| crystal | symmetry | case | functional | result | measured |
|---|---|---|---|---|---|
| CsClO4 | Pnma, no. 62 | - | r2SCAN | cell volume per atom 19.4 Å³/atom | CsClO4 (F-43m): volume = 21.01 Å³/atom (diffraction) |
| Be3Mn4Ge3O12S | P-43n, no. 218 | - | r²SCAN+U | formation energy from the elements -2.21 eV atom⁻¹ | - |
| Im-3m Li(111) on P63/mmc WSe2(0001) | - | - | r²SCAN+rVV10 | minimum distance across the interface d_min 2.54 Å; dipole potential step across the interface -1.19 eV | - |
| TlHCO2 | Pnna, no. 52 | holes | HSE06 + spin-orbit coupling | absolute Seebeck coefficient S(T = 300 K) at doping level N = 1e+18 cm⁻³ 584 μV/K; absolute Seebeck coefficient S(T = 300 K) at doping level N = 1e+19 cm⁻³ 386 μV/K; absolute Seebeck coefficient S(T = 300 K) at doping level N = 1e+20 cm⁻³ 193 μV/K; absolute Seebeck coefficient S(T = 300 K) at doping level N = 1e+21 cm⁻³ 48 μV/K | - |
| BaSrZn2O2Se2 | P3m1, no. 156 | - | r2SCAN | mean Bader atomic volume of barium 26.0 Å3; mean Bader atomic volume of strontium 18.6 Å3; mean Bader atomic volume of zinc 14.1 Å3; mean Bader atomic volume of oxygen 17.7 Å3; mean Bader atomic volume of selenium 33.2 Å3 | - |
| (111)-oriented DyAg2Al2 surface | P4/nmm, no. 129 | - | r2SCAN | surface energy per unit area 1.23 J/m2 | - |
| SiS2-type BeI2 | - | temperature: 300 K | r²SCAN+rVV10 | phonon thermal conductivity (κ_ph) 1.5 W/(m·K); κ_lat without phonon-isotope scattering 1.5 W/(m·K); lattice thermal conductivity at a crystallite size of 100 nm 1.3 W/(m·K); lattice contribution to the thermal diffusivity 1.3 mm²/s; heat capacity at constant volume (C_v) 1.10 MJ/(m³ K); anharmonic phonon linewidth as a percentage of phonon frequency (weighted by heat capacity) 2.7 | - |
| Ti4Ga3 | P6/mmm | - | optB86b-vdW | formation energy from the elements -0.45 eV atom⁻¹ | - |
| alpha-AgGaO2 | - | O_i, host decomposition products as atomic reservoirs | r²SCAN with HSE06 band edges | formation energy (E_F = E_g/2) 3.16 eV | - |
| (11-20)-oriented Cd3HgS2Te2 surface | P3m1, no. 156 | film thickness 8.7 Å | HSE06 | average nearest-neighbour interatomic distance 2.573 Å; slab thickness d between the centres of the outermost atoms 7.566 Å; shortest interatomic distance 2.464 Å | - |
| MgScIrNi | F-43m, no. 216 | - | HSE06 | cell volume per atom 15.2 Å³/atom | - |
| Mg2PtSi2 | P4/mbm, no. 127 | - | r2SCAN | interband contribution to ε_2 at 0.5 eV 45; interband contribution to ε_2 at 0.75 eV 15; interband contribution to ε_2 at 1 eV 7.5; interband contribution to ε_2 at 1.25 eV 5.9; interband contribution to ε_2 at 1.5 eV 8.6; interband contribution to ε_2 at 2 eV 16 | - |
| KC2O4N5·2H2O | P1 | - | r²SCAN+rVV10 | formation energy from the elements -0.54 eV atom⁻¹ | - |
| ZnMn(CO3)2 | R-3 | at 300 K | r²SCAN+U | median mean free path (MFP) of heat-conducting phonons 15 nm; thermal-conductivity-weighted median phonon group velocity 3.2 km s⁻¹; median phonon lifetime (heat-carrying modes) 4.2 ps | - |
| K3Na2RhF9 | C2/m, no. 12 | - | r2SCAN | energy above hull (E_hull) 39 meV per atom; cohesive energy per atom 3.82 eV atom⁻¹; crystallographic density D_x 3.17 g cm⁻³ | - |
| Li2Tl2NiF6 | R-3m, no. 166 | - | r²SCAN+U | maximum integrated spin magnetization within an atomic sphere 1.76 Bohr magnetons | - |
| Au4SiP8 | I4_1/a, no. 88 | - | r2SCAN | energy above hull (E_hull) 83 meV per atom; cohesive energy per atom 3.58 eV atom⁻¹; crystallographic density D_x 7.16 g cm⁻³; E_form (SOC) -0.087 eV atom⁻¹ | - |
| Rb4BeO3 | P-1 | - | r2SCAN | computed lowest direct bandgap 2.29 eV | - |
| Sr6Bi2PSe | P2_1/c, no. 14 | - | r²SCAN+rVV10 | μ_0M 0.031 T; spin polarisation P(E_F) 91 % | - |
| SrZnSn | P63/mmc | - | r2SCAN | K_0 43 GPa | - |
| Dy2Si2O7 | C2/m, no. 12 | - | PBEsol | cell volume per atom 13.0 Å³/atom | Dy2Si2O7 (P-1): volume = 12.03 Å³/atom (293 K, diffraction) |
| Au2AgAl | P4/mmm | - | r2SCAN | L* 92; CIE 1976 a* coordinate -2; b* coordinate in CIELAB colour space 4; chroma (C*_ab) 5 | - |
| CsTl2PBr6 | R3m, no. 160 | - | r²SCAN+rVV10 | nearest-neighbour P–Br distance 2.42 Å; nearest-neighbour Tl–Br distance 3.07 Å; nearest-neighbour Cs–Br distance 3.74 Å | - |
| ordered Hf0.5Ti0.5C | R-3m, no. 166 | - | G0W0 from HSE06 with spin-orbit coupling | signed inversion gap at the G0W0 level (negative when bands are inverted) -0.07 eV; classification margin from one-shot GW 0.04 eV; lasting inversion energy E_inv at the G_0W_0 level -0.04 eV | - |